Computed values

rock-salt CaS (No. 225) by DFT-r2SCAN -> optical dielectric constant 4.59, lattice contribution to the permittivity ε_latt 6.21, refraction index 2.14, birefringence Δn 0.000, sub-bandgap reflectance 0.132, electronic polarizability αe 6.01 Å³ per formula unit
SnTa₂O₆ (No. 12) by DFT-HSE06 -> optical dielectric constant 4.57, refraction index 2.14, birefringence Δn 0.186, sub-bandgap reflectance 0.131, electronic polarizability αe 16.9 Å³ per formula unit [lab value: SnTa2O6 (C2/c): refractive index = 2.388 (at 589 nm, least principal value)]
CrNb3(PO4)6 (R3) by r2SCAN+U and HSE06 -> optical dielectric constant 3.16, lattice contribution to the permittivity ε_latt 7.28, refraction index 1.78, birefringence Δn 0.032, sub-bandgap reflectance 0.078, electronic polarizability αe 47.5 Å³ per formula unit
KBrF₆ (No. 166) by DFT-HSE06 -> optical dielectric constant 2.36, refraction index 1.54, birefringence Δn 0.039, sub-bandgap reflectance 0.045, electronic polarizability αe 9.02 Å³ per formula unit
cubic perovskite CsCdBr₃ by r2SCAN and r2SCAN+rVV10 -> optical dielectric constant 3.75, lattice contribution to the permittivity ε_latt 7.98, refraction index 1.94, birefringence Δn 0.000, sub-bandgap reflectance 0.102, electronic polarizability αe 18.9 Å³ per formula unit [lab value: CsCdBr3 (P63/mmc): refractive index = 1.76 (at 1000 nm, quoted in a review table)]
La6WO12 (R-3) by DFT-HSE06 -> optical dielectric constant 4.08, refraction index 2.02, birefringence Δn 0.053, sub-bandgap reflectance 0.114, electronic polarizability αe 36.9 Å³ per formula unit
Ag₂CdSiSe₂S₂ (No. 5) by DFT-HSE06 -> optical dielectric constant 5.98, refraction index 2.44, birefringence Δn 0.045, sub-bandgap reflectance 0.176, electronic polarizability αe 28.4 Å³ per formula unit
Zn(N₃)₂ (No. 5) by DFT-HSE06 -> optical dielectric constant 2.81, refraction index 1.68, birefringence Δn 0.400, sub-bandgap reflectance 0.064, electronic polarizability αe 8.87 Å³ per formula unit
C₁₂H₆N₄O₂Zn (No. 7) by r2SCAN and r2SCAN+rVV10 -> optical dielectric constant 3.32, lattice contribution to the permittivity ε_latt 0.81, refraction index 1.82, birefringence Δn 0.569, sub-bandgap reflectance 0.085, electronic polarizability αe 27.0 Å³ per formula unit
Mg₄P₆N₁₂S (No. 217) by DFT-r2SCAN -> optical dielectric constant 3.69, lattice contribution to the permittivity ε_latt 3.71, refraction index 1.92, birefringence Δn 0.000, sub-bandgap reflectance 0.099, electronic polarizability αe 32.1 Å³ per formula unit
Mg₂TiO₄ (No. 91) by DFT-HSE06 -> optical dielectric constant 3.58, refraction index 1.89, birefringence Δn 0.018, sub-bandgap reflectance 0.095, electronic polarizability αe 8.28 Å³ per formula unit [lab value: Mg2TiO4 (cubic, Fd-3m): refractive index = 1.959 (at 589 nm)]
CaAgF₅ (No. 2) by DFT-HSE06 -> optical dielectric constant 2.63, refraction index 1.62, birefringence Δn 0.134, sub-bandgap reflectance 0.056, electronic polarizability αe 9.54 Å³ per formula unit
Ga₂SiS (No. 122) by DFT-r2SCAN -> optical dielectric constant 10.19
RbLi₂Ga₂(BO₃)₃ (No. 13) by DFT-HSE06 -> optical dielectric constant 2.57, refraction index 1.60, birefringence Δn 0.098, sub-bandgap reflectance 0.054, electronic polarizability αe 16.3 Å³ per formula unit
Rb2Sn(IO3)6 (R-3) by DFT-r2SCAN -> optical dielectric constant 3.73, lattice contribution to the permittivity ε_latt 7.47, refraction index 1.93, birefringence Δn 0.023, sub-bandgap reflectance 0.101, electronic polarizability αe 50.4 Å³ per formula unit
La4NiO8 (Cmmm) by r2SCAN+U (remark: has imaginary modes) -> optical dielectric constant 5.76, refraction index 2.40, birefringence Δn 0.245, sub-bandgap reflectance 0.170, electronic polarizability αe 26.3 Å³ per formula unit, frequency of the highest polar LO mode 697 cm-1
LaY₇O₁₂ (No. 24) by DFT-r2SCAN -> optical dielectric constant 3.79, lattice contribution to the permittivity ε_latt 9.66, refraction index 1.95, birefringence Δn 0.006, sub-bandgap reflectance 0.103, electronic polarizability αe 35.3 Å³ per formula unit
Ca₂AlTaO₆ (No. 14) by revPBE+D3 -> optical dielectric constant 4.28
AlPS₄ (No. 82) by DFT-HSE06 -> optical dielectric constant 4.57, refraction index 2.14, birefringence Δn 0.022, sub-bandgap reflectance 0.131, electronic polarizability αe 17.7 Å³ per formula unit
SnGe₂Se₃ (No. 156) by DFT-HSE06 -> optical dielectric constant 24.0, refraction index 4.90, birefringence Δn 0.163, sub-bandgap reflectance 0.437, electronic polarizability αe 30.8 Å³ per formula unit
RbUO2(NO3)3 (R-3c) by DFT-r2SCAN -> optical dielectric constant 2.49, lattice contribution to the permittivity ε_latt 2.16, refraction index 1.58, birefringence Δn 0.190, sub-bandgap reflectance 0.050, electronic polarizability αe 19.1 Å³ per formula unit
Ba4Nb2WO12 (R3m) by DFT-r2SCAN -> optical dielectric constant 4.60, lattice contribution to the permittivity ε_latt 134, refraction index 2.15, birefringence Δn 0.128, sub-bandgap reflectance 0.133, electronic polarizability αe 35.4 Å³ per formula unit
Ba₂CaAs₂ (No. 14) by DFT-HSE06 -> optical dielectric constant 6.96, refraction index 2.64, birefringence Δn 0.045, sub-bandgap reflectance 0.203, electronic polarizability αe 27.9 Å³ per formula unit
YWN₃ (No. 40) by DFT-r2SCAN -> optical dielectric constant 6.74, lattice contribution to the permittivity ε_latt 13.7, refraction index 2.60, birefringence Δn 0.188, sub-bandgap reflectance 0.197, electronic polarizability αe 11.6 Å³ per formula unit
Ba₆Mg₇H₂₆ (No. 71) by DFT-r2SCAN -> optical dielectric constant 4.11, lattice contribution to the permittivity ε_latt 9.72, refraction index 2.03, birefringence Δn 0.023, sub-bandgap reflectance 0.115, electronic polarizability αe 62.3 Å³ per formula unit
Ba₂Zn₇F₁₈ (No. 2) by DFT-r2SCAN -> optical dielectric constant 2.44, lattice contribution to the permittivity ε_latt 7.11, refraction index 1.56, birefringence Δn 0.016, sub-bandgap reflectance 0.048, electronic polarizability αe 26.4 Å³ per formula unit
CuScOTe (No. 129) by DFT-r2SCAN -> optical dielectric constant 10.6, lattice contribution to the permittivity ε_latt 21.1, refraction index 3.25, birefringence Δn 0.187, sub-bandgap reflectance 0.280, electronic polarizability αe 12.2 Å³ per formula unit
CaTiF5 (C2/c) by DFT-HSE06 -> optical dielectric constant 2.09, refraction index 1.44, birefringence Δn 0.025, sub-bandgap reflectance 0.033, electronic polarizability αe 6.64 Å³ per formula unit
Ag₂SO₄ (No. 121) by DFT-HSE06 -> optical dielectric constant 2.92, refraction index 1.71, birefringence Δn 0.007, sub-bandgap reflectance 0.068, electronic polarizability αe 9.82 Å³ per formula unit [lab value: Ag2SO4 (Fddd): refractive index = 1.758]
Hf₃ZrO₈ (No. 121) by DFT-r2SCAN -> optical dielectric constant 4.81, wavenumber of the lowest optical phonon at the Γ point 55 cm-1, frequency of the highest optical mode at the Γ point (LO–TO splitting included) 730 cm-1, average frequency of the IR-active modes 74 cm-1
rock-salt LiF by PBE+D3 -> optical dielectric constant 2.06 [lab value: electronic permittivity = 1.92]
ZrVO4 (I41md) by r2SCAN+U and HSE06 (remark: has imaginary modes) -> optical dielectric constant 5.73, refraction index 2.39, birefringence Δn 0.148, sub-bandgap reflectance 0.169, electronic polarizability αe 9.95 Å³ per formula unit, frequency of the highest polar LO mode 795 cm-1